Experimental results

- CuAgS (Cmc21, Z = 4, 295 K, synchrotron powder diffraction): unit cell volume (experimental) 214.7 Å³
- BiF3 (cubic, Fm-3m, 16 atoms per cell): unit cell volume (experimental) 200.5 Å³